Computed values

Task: estimate the HSE result for NiRhMo2 in P4/mmm.
Answer: volume 13.5 Å³/atom

Task: estimate the r2SCAN+rVV10 result for C21H15BrO in Cc.
Answer: volume 10.0 Å³/atom

Q: What does rVV10 give for MgWS4 in C2/c?
A: The volume is 22.2 Å³/atom.

Task: estimate the PET-MAD-S 1.6 (machine-learned potential) result for W2HfSi2C5 in P3m1.
Answer: volume 12.4 Å³/atom

Q: What does LDA give for CrNi in P4/mmm?
A: The volume is 10.4 Å³/atom.

Task: estimate the GGA-PBEsol result for TaNbPt in Fmmm.
Answer: volume 17.3 Å³/atom

Task: estimate the r2SCAN+rVV10 result for Ba4ZnGa in P4/mmm.
Answer: volume 42.7 Å³/atom

Task: estimate the r²SCAN result for Pd8Fe in I4/mmm.
Answer: volume 14.7 Å³/atom

Task: estimate the r²SCAN result for CaRhO4 in Pbcn.
Answer: volume 13.4 Å³/atom

Task: estimate the r2SCAN+U result for AcCo3Tl2F12 in R-3.
Answer: volume 15.2 Å³/atom

Task: estimate the GGA-PBEsol result for NiCo3Pt in R3m.
Answer: volume 11.7 Å³/atom

Task: estimate the HISS result for Ti3Zr3Ge2As in P-62m ((0001)-plane biaxial strain: +2%).
Answer: volume 17.9 Å³/atom

Task: estimate the r2SCAN+rVV10 result for Ba2S3 in Cm.
Answer: volume 30.9 Å³/atom

Task: estimate the r2SCAN+U result for V2ZnO4 in P1.
Answer: volume 10.7 Å³/atom
Measurements on V2ZnO4 (Fd-3m) find a volume of 10.62 Å³/atom (diffraction).

Task: estimate the r²SCAN result for wurtzite lithium bromide.
Answer: volume 25.0 Å³/atom
Measurements on LiBr (Fm-3m) find a volume of 20.81 Å³/atom (diffraction).

Q: What does HSE give for CoAg2Sr2O2Se2 in I4/mmm?
A: The volume is 18.4 Å³/atom.

Q: What does r²SCAN give for Pd2TbSi2 in I4/mmm?
A: The volume is 17.0 Å³/atom.
In experiments on Pd2TbSi2 (I4/mmm), the volume is 16.34 Å³/atom (diffraction).

Q: What does HSE give for Ni5AgIn9 in P31m (-1% biaxial strain in the (0001) plane)?
A: The volume is 18.1 Å³/atom.

Task: estimate the GGA-PBEsol result for Fe2AgIO6 in R3.
Answer: volume 12.0 Å³/atom

Q: What does r²SCAN give for SnAuSr in Pnma?
A: The volume is 26.5 Å³/atom.
In experiments on it, the volume is 25.91 Å³/atom (diffraction).

Task: estimate the r2SCAN+rVV10 result for C15H10Cl3NO2 in P-1.
Answer: volume 11.0 Å³/atom

Q: What does GGA-PBEsol give for Ti3Co4Cu in R-3m?
A: The volume is 12.0 Å³/atom.

Q: What does TM give for Cu2TiMg in Fm-3m?
A: The volume is 14.2 Å³/atom.

Task: estimate the r²SCAN result for Zr2HfY3N6 in C2/m.
Answer: volume 13.1 Å³/atom